{"compound": "Si2BP", "space_group": "I-42d", "method": "r²SCAN + spin-orbit coupling", "valence spin splitting [meV]": 0.00, "conduction spin splitting [meV]": 0.00}
{"compound": "Rh6SnSb", "space_group": "Fm-3m", "method": "r2SCAN", "field gradient Vzz (Rh) [×10²¹ V/m²]": -4.10, "field gradient's asymmetry (Rh)": 0.62, "field gradient Vzz (Sn) [×10²¹ V/m²]": 0.00, "field gradient Vzz (Sb) [×10²¹ V/m²]": 0.00}
{"compound": "CoNiGa3", "space_group": "Imma", "method": "r2SCAN", "states at the Fermi level per eV per atom of its element (Co 3d)": 0.60, "states at the Fermi level per eV per atom of its element (Ni 3d)": 0.32, "states at the Fermi level per eV per atom of its element (Ga 4s)": 0.027, "states at the Fermi level per eV per atom of its element (Ga 4p)": 0.17}
{"compound": "GeSb2Te4", "space_group": "R3m", "system": "cobalt-for-germanium substitution (Co(Ge)), substitution level 1/4", "method": "rev-vdW-DF2", "lattice constant a [Å]": 4.195, "lattice constant c [Å]": 42.07, "mean distance from the doped site to its 3 nearest neighbours [Å]": 2.615, "change in volume per atom [%]": -3.666}
{"compound": "YMgGa", "space_group": "P-62m", "method": "r²SCAN + spin-orbit coupling", "remark": "The undoped crystal's own electrons and holes change the coefficient by 10 μV/K or more up to 10²⁰ per cm³ at 300 K, up to 10²¹ at 600 K and up to 10²¹ at 900 K, and the second set's often at heavier doping and lower temperature too. Those values, of which some even have their sign reversed, hang on the overlap, and on giving electrons and holes the same relaxation time. r2SCAN can close a real gap. HSE06 gives these bands no gap", "undoped Seebeck coefficient with scattering by density of states (300 K) [μV/K]": 19, "undoped Seebeck coefficient with scattering by density of states (600 K) [μV/K]": 23, "undoped Seebeck coefficient with scattering by density of states (900 K) [μV/K]": 17}
{"compound": "Na4Li(CN2)2(N3)", "space_group": "I4/mmm", "method": "r2SCAN", "formation energy [eV/atom]": -0.48}
{"compound": "BaNd2PdO5", "space_group": "P4/mbm", "method": "r2SCAN", "electron Frohlich coupling": 4.96, "electron polaron binding [meV]": 254, "mean longitudinal polar phonon [meV]": 47}
{"compound": "WNi6Sn", "space_group": "P4/mmm", "method": "HSE06", "elastic constant C33 [GPa]": 275.3, "elastic constant C44 [GPa]": 25.12, "Poisson's ratio (Hill average)": 0.387, "longitudinal speed of sound in a polycrystal [km/s]": 4.954, "transverse speed of sound in a polycrystal [km/s]": 2.124, "elastic Debye temperature [K]": 311.4}
{"compound": "Y2AlSn", "space_group": "P2_1/m", "system": "119Sn Mössbauer effect", "method": "r2SCAN", "isomer shift against CaSnO3 or SnO2 (Sn) [mm/s]": 1.76, "quadrupole splitting (Sn) [mm/s]": 0.39, "field gradient Vzz (Sn) [×10²¹ V/m²]": -4.50, "field gradient's asymmetry (Sn)": 0.45}
{"compound": "BaNi2Fe2N4", "space_group": "P4/nbm", "method": "r2SCAN", "remark": "the magnetic order is undecided", "largest atomic moment [μB]": 2.52, "magnetisation [T]": 0.00, "size of the spin polarisation at Fermi level [%]": 0.00, "lead of parallel spins over the best other order [meV per magnetic atom]": -24}
{"compound": "Pd5PtBi2", "space_group": "Pbam", "method": "r2SCAN", "absorption of a small sphere in water (400 to 700 nm) [μm²/μm³]": 12, "absorption of a small sphere in water (700 to 1350 nm) [μm²/μm³]": 4.3}
{"compound": "CO2", "space_group": "P4_2/mnm", "system": "pressurized to 1.5 GPa", "lab value": "CO2 (Pa-3) at ambient pressure: volume 14.82 Å³/atom (150 K, diffraction)", "method": "r²SCAN+D3(BJ)", "volume [Å³/atom]": 12.5}
{"compound": "Ta2Se/single-layer phosphorene", "method": "r²SCAN+rVV10 with HSE06 band edges", "remark": "this method failed a lab check: a barrier's change between two contacts, against spectra", "electron barrier [eV]": 0.317, "hole barrier [eV]": 1.20}
{"compound": "RuGe2Al6", "space_group": "P-62m", "method": "PBEsol", "remark": "without LO-TO splitting", "highest zone-center phonon frequency [cm-1]": 322}
{"compound": "FeNi9Li2", "space_group": "P4/mmm", "method": "PBEsol", "reflectance at 589 nm [%]": 71.16, "refractive index at 589 nm": 2.232, "extinction coefficient at 589 nm": 4.528, "refractive index at 193 nm": 0.925, "extinction coefficient at 193 nm": 1.874}
{"compound": "AlAs", "lab value": "band gap 2.16 eV (cubic, indirect)", "method": "r²SCAN+D4", "theoretical band gap [eV]": 1.80}